Compound & Symmetry & Case & Theory & Remark & Result & measured \\
\hline
Rh$_{2}$PbSi & Pmmn, orthorhombic & - & r²SCAN & - & volume 17.2 Å³/atom & - \\
cubic BAs & F-43m & -1.2% biaxial strain in the (111) plane & GGA-PBE & - & average electron effective mass 0.30 m0 & - \\
CuNi$_{2}$O$_{3}$ & Immm, orthorhombic & - & r2SCAN+U & - & maximum on-site magnetic moment 1.64 Bohr magnetons; net magnetization 0.00 T; magnitude of the spin polarisation of the Fermi-level density of states 0.0 % & - \\
Cs$_{3}$CuCl$_{2}$F$_{3}$ & P-1, triclinic & - & r²SCAN & the magnetic order is undecided & maximum on-site magnetic moment 0.75 Bohr magnetons; net magnetization 0.05 T; E(lowest non-FM order) − E(FM) 0.0 meV per magnetic atom & - \\
zinc-blende CdTe & F-43m & +1.5% biaxial strain in the (001) plane & PET-OMat-S+D3(BJ) (machine-learned potential) & - & volume 35.0 Å³/atom & unstrained CdTe (F-43m): volume = 34.01 Å³/atom (diffraction) \\
sodium aluminum sulfate & R-3, rhombohedral & - & r²SCAN & - & volume 11.6 Å³/atom & - \\
BaNi$_{2}$Ge & P6$_{3}$/mmc, hexagonal & - & GGA-PBEsol & - & 300 K nanowire resistivity for a square cross section 8 nm on a side 21.0 μΩ cm & - \\
SnS, doped with 10^18.3 cm⁻³ Na, grown at 650 °C with anion share 1 & - & - & VASP (PBEsol with hybrid band edges) & - & common logarithm of the number of holes per cubic centimeter 19.75; acceptor binding energy 0.00140 eV; log10 of the compensating charge density in e/cm³ 14.17; dopant chemical potential relative to saturation -0.600 eV & - \\
RbV$_{2}$F$_{6}$ & Fm-3m, cubic & - & r2SCAN+U & - & theoretical density 3.80 g/cm^3 & - \\
GdMo2Al4 & I4/mmm & - & a learned potential, quasi-harmonic to first order, on a structure that the potential relaxed and DFT didn't & - & α$_{L}$ (directional avg., 300 K, ML potential) 8.1 ppm/°C; linear thermal expansivity α averaged over 300–1000 K with a machine-learned force field 8.8 ppm/°C; Grüneisen γ (300 K, ML potential) 1.52; α$_{V}$ K$_{T}$ (300 K, ML potential) 3.28 MPa/K; MLIP-predicted coefficient of thermal expansion α$_{a}$ at 300 K 8.0 ppm/°C; MLIP-predicted axial thermal expansion coefficient α$_{b}$ at 300 K 8.0 ppm/°C & - \\
Ge$_{3}$Sn$_{3}$N$_{8}$ & P-6, hexagonal & - & rSCAN & - & theoretical band gap 1.17 eV & - \\
Hf$_{3}$ZrO$_{8}$ & P-42m, tetragonal & - & GGA-PBE & - & theoretical band gap 4.36 eV & - \\
AgMoO$_{2}$(AsO$_{4}$) & P2$_{1}$2$_{1}$2$_{1}$, orthorhombic & - & r²SCAN & - & ΔH$_{f}$ -1.47 eV/atom & - \\
carbon-doped GaAs with a dopant concentration of 10^19.3 cm⁻³, annealed at 400 °C after growth at 500 °C, an anion share of 0.2 and a hydrogen pressure of 10^−1 bar & - & - & our DFT code (r2SCAN) & - & common logarithm of the number of holes per cubic centimeter 18.72; dopant chemical potential relative to saturation 1.48 eV & - \\
Ag$_{3}$TeBr & R32, rhombohedral & - & r2SCAN+rVV10 & - & magnetization M 0.00 μ_B/atom & - \\
Gd2MoO6 & Ccce & - & r²SCAN & - & ΔH$_{f}$ -3.14 eV/atom & - \\